Computed values

compound, space group, system, observed, functional, calculated energy gap [eV]
monoclinic K3La2ScS6, "C2/m, #12", -, -, HSE06 hybrid DFT, 3.26
orthorhombic Ba3Sr4O7, "Immm, #71", -, -, HSE06 hybrid DFT, 3.86
trigonal Fr3H2I, "P-3m1, #164", -, -, HSE06 hybrid DFT, 3.26
tetragonal Ca2RhIr3As4, "P-4m2, #115", -, -, HSE06 hybrid DFT, 0.00
monoclinic InMoO4(O2), "P2_1/m, #11", -, -, r2SCAN+rVV10, 2.12
spinel CdAl2S4, -, -, "CdAl2S4 (I-4): band gap 3.94 eV (single crystal, 85 K, transmittance and reflectance)", HSE06 hybrid DFT, 3.55
trigonal TiP2O6F2, "P-3m1, #164", under biaxial strain of +1.5% in the (0001) plane, -, HSE06+D3, 3.99
MgSc2HfS6, R3, -, -, HSE06 hybrid DFT, 2.63